| crystal | symmetry | system | functional | result | experiment |
|---|---|---|---|---|---|
| TlCu6S4 | I4/mmm, No. 139 | (105) slab, Cu-terminated, with Cu, Cu and S beneath | r2SCAN | outer atoms move out from slab middle (Cu) -0.89 Å | - |
| BaGa2SiS6 | P1, No. 1 | - | r2SCAN | density 3.55 g/cm³; energy above competing phases -13 meV/atom; cohesive energy 4.24 eV/atom | BaGa2SiS6 (trigonal, R3): density 3.622 g/cm³ (calculated from lattice parameters, X-ray) |
| monazite-type CaSO4 | P21/c, No. 14 | mobile electrons | r²SCAN + SOC | Seebeck coefficient at 900 K (doping 1e+18 per cm³) -569 μV/K; Seebeck coefficient at 900 K (doping 1e+19 per cm³) -372 μV/K; Seebeck coefficient at 900 K (doping 1e+20 per cm³) -191 μV/K; Seebeck coefficient at 900 K (doping 1e+21 per cm³) -81 μV/K | - |
| Si2H6S | Pbcn, No. 60 | - | r²SCAN+rVV10 | volume 13.6 Å³/atom | volume 14.48 Å³/atom (diffraction) |